[r2SCAN meta-GGA] LaY2ScIn4 (space group R-3m): plasma frequency = 3.61 eV, rms Fermi velocity = 4.86 ×10⁵ m/s, resistivity times mean free path = 21.6 ×10⁻¹⁶ Ω m², lowest plasma frequency = 3.60 eV, highest plasma frequency = 3.62 eV, resistivity times mean free path along best axis = 21.4 ×10⁻¹⁶ Ω m²
[r2SCAN meta-GGA] tetragonal Nb7Pt (space group I4/mmm), on the lattice of V7Pt: lowest optical phonon at the zone centre (negative if imaginary) = 167.6 cm⁻¹
[r²SCAN+rVV10] TlCuZrTeS2 (space group Cmcm): colour CIELAB (L*) = 68, colour CIELAB (a*) = -2, colour CIELAB (b*) = 3, colour CIELAB (C*) = 3
[r²SCAN with HSE06 band edges] orthorhombic Sr2ZnPdO5 (space group Cmc2_1), Nd incorporated on the Pd sublattice, in equilibrium with the phases into which the crystal would decompose (remark: further charges may be stable): formation energy with Fermi level at valence band top (charge +1) = 3.06 eV, formation energy with Fermi level at valence band top (charge 0) = 2.31 eV, formation energy with Fermi level at valence band top (charge -1) = 2.61 eV
[r²SCAN+rVV10] amorphous In95Si5 oxide (remark: a learned potential made the glass): Cahill-Pohl minimum thermal conductivity at 300 K = 0.89 W/(m K), Cahill-Pohl minimum thermal conductivity at high temperature = 0.99 W/(m K), longitudinal speed of sound = 4.99 km/s, transverse speed of sound = 2.50 km/s
[r2SCAN meta-GGA] GePb10C (space group P3m1): lowest optical phonon at the zone centre (negative if imaginary) = 11.86 cm⁻¹
[r²SCAN+U shifted to the HSE06 gap] triclinic Li4CrW2SbO12 (space group P1): refractive index at long wavelengths = 2.19, electronic permittivity = 4.79, refractive index at 589 nm = 2.27, birefringence at long wavelengths = 0.051, birefringence at 589 nm = 0.063, Abbe number = 19
[r2SCAN meta-GGA] orthorhombic TmNiGe2 (space group Cmcm): formation energy = -0.70 eV per atom
[r2SCAN meta-GGA] cubic Cu2IrGa (space group F-43m): mean Bader charge (Cu) = 0.18 e, mean Bader charge (Ir) = -0.99 e, mean Bader charge (Ga) = 0.63 e
[r²SCAN+rVV10] monoclinic NpO2(SeO3) (space group P2_1/m): cohesive energy = 5.19 eV/atom, density = 6.43 g/cm³, formation energy with spin-orbit coupling = -2.080 eV/atom
[r²SCAN+rVV10] RbK3Au2As2 (space group Pm), at 300 K: lattice thermal conductivity (a) = 0.98 W/(m K), lattice thermal conductivity (b) = 0.82 W/(m K), lattice thermal conductivity (c) = 1.0 W/(m K)
[SCAN+rVV10] tetragonal Sc2Co (space group I4/mcm): volume = 18.2 Å³ per atom; vs expt.: volume 19.04 Å³/atom (diffraction)
[HSE06 hybrid DFT] double perovskite CaMnTi2O6 (space group P4_2mc): electronic permittivity = 5.25, refractive index = 2.29, birefringence = 0.029, reflectance below the gap = 0.154, electronic polarisability = 15.1 Å³ per formula unit
[r2SCAN meta-GGA] monoclinic Sr2Ru2Ga2C (space group C2/m): states at the Fermi level per eV per atom of its element (Sr 4d) = 0.51, states at the Fermi level per eV per atom of its element (Ru 4d) = 0.77, states at the Fermi level per eV per atom of its element (Ga 4s) = 0.057, states at the Fermi level per eV per atom of its element (Ga 4p) = 0.54, states at the Fermi level per eV per atom of its element (C 2p) = 0.23
[r2SCAN meta-GGA] trigonal NaLi2CeSb2 (space group P-3m1): field gradient Vzz (Na) = -0.157 ×10²¹ V/m², field gradient's asymmetry (Na) = 0.00, quadrupole coupling size (Na) = 0.396 MHz, highest NQR line (Na) = 0.198 MHz, field gradient Vzz (Li) = 0.042 ×10²¹ V/m², field gradient's asymmetry (Li) = 0.00
[r²SCAN+rVV10] rhombohedral Ge2BiNbO6 (space group R3), on the lattice of Sn2BiNbO6: mean distance to the nearest neighbour = 2.040 Å, mean distance from the Ge site to its 3 nearest neighbours = 2.002 Å
[r²SCAN with HSE06 band edges] rhombohedral Ba2NdSbO6 (space group R-3), Sb-on-Nd antisite, in the growth that favours it most: formation energy with Fermi level in mid gap = 0.46 eV
[HSE06 hybrid DFT] orthorhombic Ba2CaPd3O6 (space group Fmmm), Co incorporated on the Pd sublattice, site 8g at 0.33 0 0: transition level above valence band (+1/0) = 1.18 eV, transition level below conduction band (+1/0) = 1.88 eV, transition level above valence band (0/-1) = 2.99 eV, transition level below conduction band (0/-1) = 0.07 eV
[DFT (PBEsol)] monoclinic Pd3Ni5Ge4 (space group Pm), neutral Ni monovacancy (next to 5 Ge, 4 Ni and 4 Pd), 24-atom cell, from the pure elements: formation energy = 0.77 eV
[SevenNet-l3i5 (machine-learned potential)] AgYAl4 (space group Immm) (remark: doubtful: it relaxed to a cell whose proportions differ from the given one's by over 8%): bulk modulus = 68 GPa
[r2SCAN meta-GGA] trigonal ScAlTeO6 (space group P-31c): volume = 10.8 Å³ per atom
[r²SCAN with HSE06 band edges] tetragonal AgCu2PSe4 (space group I-42m), Br incorporated on the Se sublattice, in the growth that favours it most (remark: further charges may be stable): formation energy with Fermi level in mid gap = 1.44 eV
[r2SCAN meta-GGA] (100)-oriented tetragonal FeCo3 surface (space group P4/mmm), outermost layer a half-occupied layer of Co, subsurface FeCo: moment within spheres of topmost atoms (Co) = 2.00 μB, moment within spheres of topmost atoms (Fe) = 3.02 μB
[r2SCAN meta-GGA] rhombohedral Zr2Al4C5 (space group R-3m): bulk modulus = 193 GPa
[r²SCAN+U] rhombohedral CrIrF6 (space group R-3): sizes of spin moments (with spin-orbit coupling, Cr) = 2.43 μB, net spin moment (with spin-orbit coupling) = 3.00 μB per formula unit
[r2SCAN meta-GGA] rhombohedral YScS2 (space group R3m): mean Bader basin volume (Y) = 16.9 Å³, mean Bader basin volume (Sc) = 10.8 Å³, mean Bader basin volume (S) = 25.5 Å³
[r2SCAN meta-GGA] Y12Ni6Pb (space group Im-3), (211) surface, ending in Y over half a plane of Y and Ni: outer atoms move out from slab middle (Y) = -0.16 Å
[r2SCAN meta-GGA] tetragonal NiCuIn4 (space group P4/mmm), at 1.5 GPa: lattice constant a = 4.364 Å, lattice constant c = 6.212 Å, density = 8.160 g/cm³, mean distance to the nearest neighbour = 2.664 Å, shortest distance from Cu to its first shell of neighbours = 2.701 Å, longest distance from Cu to its first shell of neighbours = 2.701 Å
[r2SCAN meta-GGA] hexagonal MnFe3 (space group P-6m2): unscreened plasma energy of free electrons = 6.23 eV, least unscreened plasma energy over polarisations = 6.06 eV, plasmonic quality −ε1/ε2 at 633 nm = 0.08, sunlight absorbed by an opaque piece = 37 %, daylight through a 10 nm film = 24 %
[r2SCAN meta-GGA] monoclinic RbGdBeF6 (space group P2_1/m): mean spins with what they induce (Gd) = 7 μB
[r2SCAN meta-GGA] zinc-blende GaAs (space group F-43m): strongest infrared line = 265 cm-1, strongest infrared line's intensity = 373 km/mol, total infrared intensity = 373 km/mol, highest polar longitudinal frequency = 287 cm-1; vs expt.: zone-centre LO phonon 291 cm⁻¹ ((100) substrate, Raman)
[r2SCAN meta-GGA] Y4Rh2IrGa (space group P4/mmm): formation energy = -0.79 eV per atom